First-principles data

r2SCAN meta-GGA predicts that TiV2Mn (Immm) has a lattice constant a of 2.944 Å, a lattice constant b of 4.156 Å, a lattice constant c of 8.615 Å, a density of 6.449 g/cm³, a mean distance to the nearest neighbour of 2.499 Å and a mean distance from Ti to its 14 nearest neighbours of 2.754 Å. r2SCAN meta-GGA gives Sc3Mg3Zn2 (R3m) a resistivity times mean free path along worst axis of 24.1 ×10⁻¹⁶ Ω m². r2SCAN with HSE06's shift gives a-Si31.7La7.9O30.2N30.2 (remark: a learned potential made the glass) a refractive index at 633 nm of 1.875. r2SCAN meta-GGA predicts that Pt12Ga3Sb (P4/mmm) has a states at the Fermi level of 0.44 per eV per atom. r2SCAN meta-GGA gives a neutral arsenic-site vacancy in NiPdAs (P-62m) (2c site (1/3, 2/3, 0), As-rich conditions) a formation energy of 0.9 eV. r2SCAN meta-GGA gives ZrRh4Ga3 (R-3m) (-2% biaxial strain in the (0001) plane) a strain normal to the (0001) plane of 2.401 %. r2SCAN meta-GGA gives Cr2FePd8 (C2/m) a largest spin moment within a sphere of 3.56 μB. HSE06 hybrid DFT gives a zinc-on-silver substitution in BaAg2F8 (I422) (1-in-6 replacement) a lattice constant a of 5.810 Å, a lattice constant c of 11.96 Å, a mean distance from the doped site to its 4 nearest neighbours of 1.817 Å and a change in volume per atom of -0.641 %. r2SCAN meta-GGA predicts that ScPS (Pnma) has a density of 3.55 g/cm³, a cohesive energy of 5.03 eV/atom and a states at Fermi level of 0.01 per eV per atom. r2SCAN+rVV10 gives Sn5SbSe4 (I4/m) a states at the Fermi level of 0.31 per eV per atom. r2SCAN+U gives TlLaCu6O8 (Fm-3m) a formation energy of -1.1 eV/atom. DFT (PBEsol) gives CaAg2 (Imma) (biaxial ε_∥ = +2%, (001) plane) a volume of 23 Å³/atom. Experimentally, unstrained CaAg2 (Imma) has a volume of 23.05 Å³/atom (diffraction). r2SCAN meta-GGA predicts that Li2HfF6 (P-31m) has a rms displacement along one axis (Li, 0 K) of 8.5 pm, a rms displacement along one axis (Li, 300 K) of 11.5 pm, a rms displacement along one axis (F, 0 K) of 6.1 pm, a rms displacement along one axis (F, 300 K) of 10.1 pm, a rms displacement along one axis (Hf, 0 K) of 3.1 pm and a rms displacement along one axis (Hf, 300 K) of 7.4 pm. r2SCAN meta-GGA predicts that Ti2Te (Cmcm) has a unscreened plasma energy of free electrons of 3.24 eV, a least unscreened plasma energy over polarisations of 3.01 eV, a lowest plasmon of 18.86 eV, a sunlight absorbed by an opaque piece of 44 %, a daylight through a 10 nm film of 22 % and a width of hyperbolic range of 0.00 eV. r2SCAN shifted to the HSE06 gap gives KTaP2O6(P2O7) (P212121) an onset of direct absorption at 1 per μm of 5.50 eV, a computed onset above band gap of 0.03 eV, an onset of direct absorption at 10 per μm of 5.56 eV, a direct absorption at 589 nm of 0.00 per μm and an efficiency of an ideal solar cell 0.5 μm thick by direct absorption of 0.0 %. r2SCAN meta-GGA predicts that Ti2AuGa (I-4m2) has a density of 9.17 g/cm³, an energy above competing phases of 116 meV/atom, a cohesive energy of 4.30 eV/atom and a states at Fermi level of 0.65 per eV per atom. r2SCAN+rVV10 with HSE06 band edges predicts that I4/mmm TaNi2(001) on I4/mcm Ba3TiS5(001) (remark: this method failed a lab check: a barrier's change between two metals on one substrate) has an electron barrier of 0.58 eV and a hole barrier of 1.62 eV. r2SCAN+rVV10 predicts that the (110) surface of pyrochlore Y2Ge2O7 (Fd-3m) has a surface semilocal ionisation energy of 5.83 eV and a surface semilocal electron affinity of 1.66 eV. r2SCAN meta-GGA predicts that LaRh2In5 (Immm) has a mean Bader basin volume (La) of 25.3 Å³, a mean Bader basin volume (Rh) of 22.8 Å³ and a mean Bader basin volume (In) of 22.0 Å³. PBEsol with spin–orbit coupling gives MgTaRuRh (F-43m) a resistivity at 300 K of 16 μΩ cm. r2SCAN meta-GGA gives MnNiAs (P-62m) a states at the Fermi level of 0.37 per eV per atom. r2SCAN+rVV10 predicts that tetragonal CsAuCl3 perovskite (I4/mmm) has a rms displacement at 298 K (Cs, c) of 0.182 Å, a rms displacement at 298 K (Cs, perpendicular to c) of 0.175 Å, a rms displacement at 298 K (Au, c) of 0.121 Å, a rms displacement at 298 K (Au, perpendicular to c) of 0.128 Å, a rms displacement at 298 K (Cl, c) of 0.165 Å and a rms displacement at 298 K (Cl, perpendicular to c) of 0.167 Å. r2SCAN meta-GGA predicts that LaNiSn (Pnma) has a shear modulus of 32.6 GPa, a Young's modulus of 84.6 GPa, a Poisson ratio of 0.30, a density of 7.81 g/cm³, a hydrostatic bulk modulus of 69.1 GPa and a universal anisotropy index of 0.64. r2SCAN+rVV10 gives CsSb2Cl7 (P-1) a volume of 31 Å³/atom.